Calculated properties

GFN1-xTB (tight binding) predicts that 3C-SiC [F-43m] (at 20 GPa) has a m_e* of 0.41 m_e. Experimentally, SiC (zincblende, F-43m) at ambient pressure has an electron mass of 0.31 m_e. DFT-PBEsol predicts that wurtzite AlN [P63mc] has a m_e* of 0.30 m_e. PBE+D3(BJ) predicts that c-BP has a m_e* of 0.32 m_e. Measurements on BP (F-43m) find an electron mass of 0.67 m_e (zincblende, 300 K). DFT-PBEsol gives B₃N₂P [I-4m2] (with the lattice vectors of B₃N₂As) a m_e* of 0.41 m_e. DFT-PBEsol predicts that GaAs (+3% uniaxial strain parallel to [001]) (remark: doubtful: the gap is so narrow that the bands may be inverted) has a m_e* of 0.02 m_e. Measurements on unstrained GaAs (zinc blende, F-43m) find an electron mass of 0.067 m_e (literature value). DFT-r2SCAN gives SnPbI₄ [Pmm2] a m_e* of 0.26 m_e. DFT-r2SCAN gives LiAsCl6 [R-3] (remark: doubtful) a m_e* of 1.17 m_e. DFT-r2SCAN gives BPS₄ [I-4] a m_e* of 2.00 m_e.